* NaLiWF6 in No. 15: r²SCAN+U net magnetic moment μ 0.22 μ_B/atom
* NpAu2Si2 in No. 139: DFT-LDA net magnetic moment μ 0.79 μ_B/atom
* MnPt5As in No. 123: r²SCAN net magnetic moment μ 0.68 μ_B/atom; vs observed: saturation moment per atom 0.5059 μB (tetragonal MgPt5As-type, powder, 1.8 K, field-dependent magnetisation)
* CoPt in Pmma: PBEsol+SOC (remark: not the ground state) net magnetic moment μ 0.00 μ_B/atom; vs observed: CoPt (L1_0, P4/mmm): saturation moment per atom 0.95 μB (sample only partially ordered, neutron diffraction)
* La3MgN in Pm-3m: r²SCAN+rVV10 net magnetic moment μ 0.00 μ_B/atom
* Ba2Fe2OSe2F2 in No. 139: r²SCAN net magnetic moment μ 0.00 μ_B/atom
* O3-type NaCrS2 in No. 166: r²SCAN (remark: the magnetic order is undecided) net magnetic moment μ 0.75 μ_B/atom
* Sc5CoCu2 in No. 55: r²SCAN net magnetic moment μ 0.01 μ_B/atom